Simulation summary

crystal; symmetry; system; theory; electronic specific heat coefficient C_el/T [mJ/(mol K²)]; experimental value
Ni3Al; I4/mmm; -; PBEsol+DMFT; 16.252; Ni3Al (Pm-3m): Sommerfeld coefficient 35.732 mJ/(mol K²)
2H-niobium disulfide (NbS2); #194; [11-20] axis strained uniaxially by +2%; PBEsol+DMFT; 7.998; NbS2 (P63/mmc): Sommerfeld coefficient 18.39 mJ/(mol K²) (below 10 K, from the heat capacity, on a polycrystal)